InSiPS2 (C2221, no. 20) was studied in r²SCAN+rVV10, where its calculated density equals 3.48 g/cm^3, its E_hull (compound itself excluded from the hull) equals 65 meV/atom and its energy of cohesion equals 3.96 eV/atom.
CaAsP2 (P-1) was studied in HSE, where its calculated lowest direct bandgap equals 0.36 eV.
Within r²SCAN, CsCl-type HgCe is found to have an absolute local spin moment on Ce including SOC of 1.20 μB.
RuLa3Si3 (C2/m, no. 12) was studied in r²SCAN, where its ΔH_f equals -0.8 eV/atom.
ScRbGeS3 (P21/m, no. 11) was studied in r²SCAN+rVV10, where its mean Bader charge on rubidium atoms equals 0.83 e, its mean Bader charge on scandium atoms equals 1.87 e, its mean Bader charge on germanium atoms equals 0.75 e and its mean Bader charge on sulfur atoms equals -1.15 e.
In4Ni8Ca3 (P63mc, no. 186) was studied in r²SCAN, where its mean Bader charge on calcium atoms equals 1.35 e, its mean Bader charge on nickel atoms equals -0.46 e and its mean Bader charge on indium atoms equals -0.10 e.
Within r²SCAN+rVV10, Dy2PrCs3S6 (C2/m, no. 12) is found to have a V/N of 29 Å³/atom.
Within r²SCAN, Rh2ZnSe4 (Fd-3m, no. 227) is found to have a ΔH_f of -0.6 eV/atom.
Within GGA-PBEsol, Hg2Mg2Se3Te (R3m, no. 160) (+2% (11-20) biaxial strain, out-of-plane dimension fixed) is found to have an E_strained − E_unstrained of 7.059 meV/atom and an average of the two in-plane principal stresses (tension taken as positive) of 1.875 GPa.
Mg2MoSe3 (P1) was studied in r²SCAN+rVV10, where its calculated density equals 5.19 g/cm^3, its E_hull (compound itself excluded from the hull) equals 31 meV/atom and its energy of cohesion equals 4.10 eV/atom.
C11H13BrO (P21, no. 4) was studied in r²SCAN+rVV10, where its electron effective mass along the b axis equals 1.6 m_0, its effective electron mass at 8° to the c direction equals 9.2 m_0 and its electron eff. mass (8° off the (100) normal) equals 27 m_0.
Ti at the Sc position (Ti_Sc) (site 2 of 2) in GaSc2YN4 (Pm, no. 6) (1 in every 8 substituted) was studied in GGA-PBEsol, where its ΔE_sub equals 0.9 eV.
CdPt4Ba (F-43m, no. 216) (+2% (001) biaxial strain) was studied in HSE, where its min. optical phonon freq. at Γ (imag. as negative) equals 56.21 1/cm.
Within HSE, Al8N3As4Sb (P3m1, no. 156) (remark: doubtful: it includes the strain energy of another functional's geometry) is found to have a ΔH_f of -0.4 eV/atom.
Within DFT-LDA, Sn2Cd3Te5 (C2/m, no. 12) is found to have a DOS near E_F (about ±0.2 eV) of 0.224 states/eV per atom.
the In0.125Al0.125Ga0.75N/GaN heterojunction, (0001) orientation, at the in-plane lattice constant of GaN was studied in HSE06 + spin-orbit coupling, where its conduction band offset E_c(GaN) − E_c(In0.125Al0.125Ga0.75N) equals 0.197 eV, its calculated energy gap of In0.125Al0.125Ga0.75N equals 2.932 eV and its calculated energy gap of GaN equals 3.223 eV.
Within r²SCAN + spin-orbit coupling, Ga2Ba3O6 (I4/mmm, no. 139) is found to have an intrinsic conductivity normalised by the relaxation time τ at 900 K of 0.0016 ×10¹⁸ per Ω m s.
MnCo3Se4 (P-3m1, no. 164) was studied in r²SCAN+rVV10, where its calculated density equals 6.36 g/cm^3, its E_hull (compound itself excluded from the hull) equals 226 meV/atom, its energy of cohesion equals 3.89 eV/atom and its DOS at E_F equals 0.37 per eV per atom.
Rh2TaLaSb2 (Pmn21, no. 31) was studied in HSE, where its calculated bandgap equals 0.9 eV.
uranium (Cmcm, no. 63) was studied in r²SCAN, where its V/N equals 20 Å³/atom. Experiment gives it a volume of 20.75 Å³/atom (diffraction).
Nb2Sr4O9 (P63/m, no. 176) was studied in HSE, where its calculated lowest direct bandgap equals 5.52 eV and its calculated E_g (with SOC) equals 5.42 eV.
AmCuBr6 (C2/m, no. 12) was studied in r²SCAN+rVV10, where its nearest-neighbour Cu–Br distance equals 2.46 Å and its nearest-neighbour Am–Br distance equals 2.71 Å.
Holes in Sr3Ga2O6 (I4/mmm) was studied in r²SCAN + spin-orbit coupling, where its maximum PF/τ at 300 K equals 6.0 ×10¹⁰ W/(m K² s), its maximum PF/τ at 600 K equals 19 ×10¹⁰ W/(m K² s) and its maximum PF/τ at 900 K equals 36 ×10¹⁰ W/(m K² s).
InAuZr6 (P4/mmm, no. 123) was studied in r²SCAN, where its hyperbolic window width equals 0.00 eV and its average imaginary part of the interband relative permittivity (800–2500 nm) equals 51.